γ-Si3N4 [No. 227] / r²SCAN / bulk over shear modulus 1.17 / longitudinal sound speed 13.0 km/s / transverse sound speed 8.24 km/s / mean sound speed 9.06 km/s / Debye temperature 1336 K / minimum lattice thermal conductivity 4.0 W/(m K) [experiment: longitudinal speed of sound 12.55 km/s (cubic spinel (gamma), ceramic, Brillouin scattering), transverse speed of sound 7.84 km/s (cubic spinel (gamma), ceramic, Brillouin scattering); Si3N4 (amorphous): Debye temperature 985 K]
rhombohedral Sr6CaZrB6O18 [No. 148], (3-2-12)-oriented surface, O termination above O / r²SCAN / outer atoms move out from slab middle (O) -0.66 Å
Sc3IrZn3Ge2 [P-62m], (11-20) surface, ending in Zn over 2 Sc / r²SCAN / work function 3.10 eV
KFeTa2O6 [Fm-3m] / MACE-MPA-0 (machine-learned potential) (remark: not the ground state) / longitudinal speed of sound in a polycrystal 6.619 km/s / transverse speed of sound in a polycrystal 3.613 km/s / elastic Debye temperature 510.6 K
orthorhombic IrHgBi2O8 [No. 65] / r²SCAN / magnetic moment 0.00 μB/atom
triclinic Sn3ZnMoBa12P11 [No. 1] / HSE / computed band gap 0.68 eV
awaruite (FeNi3), under biaxial strain of +2.4% in the (001) plane / HSE / density of states within about 0.2 eV of the Fermi level 0.167 states/eV per atom / spin polarisation near the Fermi level 19.40 % / largest spin moment on one atom 3.574 μB / energy relative to the unstrained cell 8.568 meV/atom / mean in-plane stress, positive in tension 4.771 GPa [experiment: unstrained FeNi3 (Cu3Au type, Pm-3m): ordered moment 2.99 μB (for Fe, ordered state)]
hexagonal Sn2InCo3 [No. 187] / r²SCAN / magnetic moment 0.00 μB/atom
tetragonal In5FeZr [No. 123] / r²SCAN / plasma frequency 3.42 eV / rms Fermi velocity 4.88 ×10⁵ m/s / resistivity times mean free path 21.8 ×10⁻¹⁶ Ω m² / lowest plasma frequency 3.18 eV / highest plasma frequency 3.86 eV / resistivity times mean free path along best axis 17.5 ×10⁻¹⁶ Ω m²
LaNi2(110) [Fd-3m] on Cu2SnTe3(010) [Imm2] / r2SCAN+rVV10 / work of separation 2.37 J/m² / shortest distance across 2.45 Å / contact potential -1.99 eV
hexagonal SrAs2O6 [No. 193], (10-10)-oriented surface, a half layer of SrO2 termination above As / r²SCAN / surface energy 0.97 J/m2
rhombohedral AlGaPt6Ba2 [No. 166] / r²SCAN / colour CIELAB (L*) 77 / colour CIELAB (a*) 2 / colour CIELAB (b*) -1 / colour CIELAB (C*) 2
monoclinic K2CAs2 [No. 12] / GGA-PBEsol (remark: without LO-TO splitting) / highest zone-center phonon 1104 cm-1
Sn3Te [P4/mmm] / r²SCAN / volume 30.0 Å³/atom
SiGe (Ge content 87.5%)/SiGe (Ge content 21.875%) heterojunction, coherently strained to (001)-oriented Si / HSE06 with spin–orbit coupling / electron barrier from the first layer into the second -0.267 eV / hole barrier from the first layer into the second 0.689 eV / computed first layer's gap 0.534 eV / computed second layer's gap 0.956 eV
nickelaustinite CaNiAsO5H, T/K = 300 / r2SCAN+U / frequency below which heat is carried in 100 nm grains (50%) 71 cm-1 / frequency below which heat is carried in 100 nm grains (90%) 153 cm-1
trigonal InSiO3 [No. 162] / r²SCAN / rms displacement at 298 K (In, c) 0.062 Å / rms displacement at 298 K (In, perpendicular to c) 0.073 Å / rms displacement at 298 K (Si, c) 0.073 Å / rms displacement at 298 K (Si, perpendicular to c) 0.056 Å / rms displacement at 298 K (O, c) 0.082 Å / rms displacement at 298 K (O, perpendicular to c) 0.067 Å
rhombohedral Rb8H3Cl4F [No. 166] / r2SCAN+rVV10 shifted to the HSE06 gap / refractive index at long wavelengths 1.56 / electronic permittivity 2.45 / refractive index at 589 nm 1.59 / birefringence at long wavelengths 0.005 / birefringence at 589 nm 0.005 / Abbe number 33
tetragonal Ag4ScLa5 [No. 123] / r²SCAN / resistivity times mean free path along worst axis 37.1 ×10⁻¹⁶ Ω m²
HgIn(11-20) [R-3m] on SrS(100) [Fm-3m] / r2SCAN+rVV10 / shortest distance across 2.77 Å / interface dipole 1.53 eV
orthorhombic Ga2ZnIr2NiHf3 [No. 38] / r²SCAN / elastic constant (C11) 192 GPa / elastic constant (C12) 149 GPa / elastic constant (C13) 154 GPa / elastic constant (C22) 275 GPa / elastic constant (C23) 118 GPa / elastic constant (C33) 275 GPa
tetragonal AlGa3Au4Sr2 [No. 115] / r²SCAN / quadrupole coupling size (Al) 3.71 MHz / highest NQR line (Al) 1.11 MHz
tetragonal Fe2GeO5 [No. 141] / r2SCAN+U / volume 12.1 Å³/atom
beta1-AlCu3, uniaxial strain ε = -1% along [001] / GGA-PBEsol (remark: without LO-TO splitting) / highest zone-center phonon 299 cm-1
CuInHfS4 [Imma], at 300 K / r²SCAN / lattice thermal conductivity 3.5 W/(m K) / isotopically pure lattice thermal conductivity 3.5 W/(m K) / lattice thermal conductivity in 100 nm grains 1.9 W/(m K) / lattice thermal diffusivity 1.9 mm²/s / isochoric heat capacity 1.85 MJ/(m³ K) / heat capacity weighted anharmonic linewidth percent of frequency 3.5
SrCaSiO4 [P21/m] / r²SCAN / electron mass (along b) 0.44 m_e / electron mass (at 8° from c) 0.55 m_e / electron mass (at 8° from the normal to the bc plane) 0.60 m_e
orthorhombic CuNi5Co2 [No. 71] / r²SCAN / quadrupole coupling size (Cu) 7.10 MHz / highest NQR line (Cu) 3.59 MHz
NiRuAs4 [P2/m] / r²SCAN / resistivity times mean free path along worst axis 28.9 ×10⁻¹⁶ Ω m² / spin polarisation of current 19 %
cubic In2Ag [No. 225], using the CuIn2 cell parameters / GGA-PBEsol / lowest optical phonon at the zone centre (negative if imaginary) 142.9 cm⁻¹
tetragonal ZnBeSi2P4 [No. 82], N at an interstitial site / the study of a defect in HSE06 (with r2SCAN's lattice and size correction) / defect's donor level by HSE06, below the conduction-band bottom 0.91 eV / defect's acceptor level by HSE06, above the valence-band top 1.15 eV / defect's deepest level by HSE06, from the nearer band edge 0.91 eV
TlAgPuS3 [Cmcm] / r²SCAN / field gradient Vzz (Tl) -5.30 ×10²¹ V/m² / field gradient's asymmetry (Tl) 0.03 / field gradient Vzz (Ag) -7.61 ×10²¹ V/m² / field gradient's asymmetry (Ag) 0.08
Ba2AgAu6Si [R-3m] / r²SCAN / bulk modulus 71 GPa